{"compound": "K8MnGa4Al3O16(OH)4", "space_group": "P1, no. 1", "method": "HSE", "calculated E_gap [eV]": 1.91}
{"compound": "ErZnGa", "space_group": "P63mc", "method": "r²SCAN", "modulus of elasticity in shear [GPa]": 67.7, "Young's modulus (Y) [GPa]": 161, "lateral contraction ratio ν": 0.19, "mass density [g cm⁻³]": 8.68, "bulk modulus −V(∂P/∂V) [GPa]": 84.1, "A^U": 0.17}
{"compound": "Li3Ce2AgSe6", "space_group": "C2/m", "method": "r2SCAN shifted to the HSE06 gap", "calculated absorption onset relative to the band gap [eV]": 0.16, "lowest photon energy with direct absorption coefficient α_dir ≥ 10 μm⁻¹ [eV]": 1.63, "α_direct at λ = 589 nm [per μm]": 24, "ideal solar cell efficiency η (thickness L = 0.5 μm, direct absorption) [%]": 28.0}
{"compound": "Hg4Se3Te", "space_group": "R-3m", "method": "r²SCAN", "remark": "doubtful", "electronic DOS in a window of about ±0.2 eV centered on the Fermi energy [states/eV per atom]": 0.446}
{"compound": "PdGa3", "space_group": "Cmcm, no. 63", "method": "r²SCAN", "remark": "metallic, and in good metals electrons carry most of the heat", "B/G ratio": 3.14, "speed of longitudinal sound waves [km/s]": 4.25, "transverse sound velocity [km/s]": 2.01, "v_m [km/s]": 2.26, "Debye temperature [K]": 263, "amorphous limit of the lattice thermal conductivity [W/(m·K)]": 0.71}
{"compound": "K5UO5", "space_group": "C2/m, no. 12", "method": "r2SCAN+U", "effective mass of electrons [m_0]": 0.94}
{"compound": "cubic sodium sulfide", "method": "r²SCAN", "E_f [eV atom⁻¹]": -1.27, "experiment": "formation enthalpy = -365 kJ/mol, or -1.26 eV/atom (298 K, thermochemical tables)"}
{"compound": "Sr5Ga5Bi", "space_group": "P-6m2, no. 187", "method": "r²SCAN", "band center ε_6p − E_F of occupied Bi states [eV]": -2.56}
{"compound": "NaSc(SeO3)2", "space_group": "Pnma, no. 62", "method": "RPBE", "V/N [A^3/atom]": 16.0, "experiment": "volume = 14.24 Å³/atom (298 K, diffraction)"}
{"compound": "cubic BAs", "space_group": "F-43m", "system": "Si on B's site next to a vacancy of B", "method": "HSE", "association energy (p-type limit, E_F = E_v, > 0 is attractive) [eV]": 0.27, "association energy (E_F = E_v + E_g/2, > 0 is attractive) [eV]": 1.00, "association energy (n-type limit, E_F = E_c, > 0 is attractive) [eV]": 1.61, "association energy (neutral pair from neutral constituents, > 0 is attractive) [eV]": 1.98}
{"compound": "BaWTeO5F2", "space_group": "P2_1/c, no. 14", "system": "Vac_F, site 4e at 0.42 0.03 0.6, in the growth that favours it most", "method": "r2SCAN with HSE06 band edges", "remark": "further charges may be stable", "defect formation energy of the +1 charge state for E_F at the valence band edge [eV]": -1.69, "defect formation energy of the 0 charge state for E_F at the valence band edge [eV]": 1.66}
{"compound": "Zn2AlO2N", "space_group": "Cmc2_1, no. 36", "system": "Vac_Zn, in equilibrium with the phases into which the crystal would decompose", "method": "r2SCAN with HSE06 band edges", "defect formation energy of the +4 charge state for E_F at the valence band edge [eV]": 4.96, "defect formation energy of the +2 charge state for E_F at the valence band edge [eV]": 4.74, "defect formation energy of the +1 charge state for E_F at the valence band edge [eV]": 5.21, "defect formation energy of the -1 charge state for E_F at the valence band edge [eV]": 5.96}
{"compound": "Nb2RhAl3", "space_group": "P6_3/mmc, no. 194", "method": "r²SCAN", "number of electrons in occupied 4d states per Nb atom": 4.3, "band center ε_4d − E_F of occupied Nb states [eV]": -1.72, "number of electrons in occupied 4d states per Rh atom": 8.4, "band center ε_4d − E_F of occupied Rh states [eV]": -3.04, "number of electrons in occupied 3p states per Al atom": 2.2, "band center ε_3p − E_F of occupied Al states [eV]": -3.47}
{"compound": "V2MoAu", "space_group": "P4/nmm", "method": "r²SCAN", "product of resistivity and electron mean free path along the least favourable axis [×10⁻¹⁶ Ω m²]": 20.3}
{"compound": "Pd2Si (palladium silicide)", "space_group": "P-62m, no. 189", "system": "hole transport", "method": "HSE06 + spin-orbit coupling", "S (600 K, doping 1e+18 cm⁻³) [μV/K]": 10, "S (600 K, doping 1e+19 cm⁻³) [μV/K]": 10, "S (600 K, doping 1e+20 cm⁻³) [μV/K]": 10, "S (600 K, doping 1e+21 cm⁻³) [μV/K]": 10}
{"compound": "Gd2C3 (gadolinium sesquicarbide)", "space_group": "I-43d, no. 220", "method": "r²SCAN", "net magnetic moment μ [μB per atom]": 0.00}
{"compound": "Na2Mn2CrO6", "space_group": "C2, no. 5", "method": "r2SCAN+U", "E above hull [meV/atom]": 17, "mass density [g cm⁻³]": 4.13}
{"compound": "TiTaSi2As2", "space_group": "P4mm, no. 99", "method": "r²SCAN", "Im ε_inter at ħω = 3 eV": 24, "Im ε_inter at ħω = 5 eV": 16}
{"compound": "TiIn2C", "space_group": "Pmmn, no. 59", "method": "r²SCAN", "mass density [g cm⁻³]": 6.60, "E_coh per atom [eV atom⁻¹]": 4.75, "DOS at the Fermi level [per eV per atom]": 0.29}
{"compound": "ordered Mg0.75Cd0.125Zn0.125O", "space_group": "P4/mmm, no. 123", "method": "r²SCAN", "electron eff. mass (ab plane) [m_0]": 0.33, "electron m* (∥ c) [m_0]": 0.37}
{"compound": "Na2AcTcN4", "space_group": "Pmn21", "method": "r²SCAN", "average partial charge on sodium by Bader partitioning [e]": 0.85, "average partial charge on actinium by Bader partitioning [e]": 2.10, "average partial charge on technetium by Bader partitioning [e]": 1.95, "average partial charge on nitrogen by Bader partitioning [e]": -1.44}
{"compound": "Tl2NiAsF6", "space_group": "P-1, no. 2", "method": "HSE", "calculated E_gap [eV]": 1.95}
{"compound": "In2Ga3P3Te3", "space_group": "Pmm2", "method": "MACE-MPA-0 (machine-learned potential)", "V/N [A^3/atom]": 27.5}
{"compound": "CdCl2-type nickel iodide", "method": "revPBE", "remark": "it relaxed far from the starting structure; of the electrons alone, at long wavelengths", "refractive index n": 2.28, "n_max − n_min": 1.06}